Calculated properties

Within r2SCAN, Pd3As (I-4) is found to have a density ρ of 10.69 g/cm^3, an E_hull (compound itself excluded from the hull) of -23 meV/atom, an E_coh of 4.16 eV/atom and a DOS at the Fermi level of 0.38 per eV per atom. When Pd3As (I-4) is measured, the density is 10.88 g/cm³ (tetragonal, synthetic). chalcopyrite magnesium silicon nitride was studied in r2SCAN, where its density ρ equals 3.16 g/cm^3 and its E_coh equals 5.33 eV/atom. As measured, MgSiN2 (Pna21) has a density of 3.12 g/cm³ (X-ray density, X-ray powder diffraction). Within r2SCAN, In2BaO4 (Pnma) is found to have an ε_elec from r2SCAN of 4.42. V (Im-3m) (at 4 GPa) was studied in r2SCAN, where its density of states within about 0.2 eV of the Fermi energy equals 1.627 states/eV per atom, its mean Fermi speed equals 4.233 10⁵ m/s, its direction-averaged Drude plasma frequency equals 8.374 eV and its orientation-averaged ρλ product equals 3.469 10⁻¹⁶ Ω m². Experiment gives V (Im-3m) at ambient pressure a plasma energy of 5.16 eV (Drude fit by eye to infrared optical constants).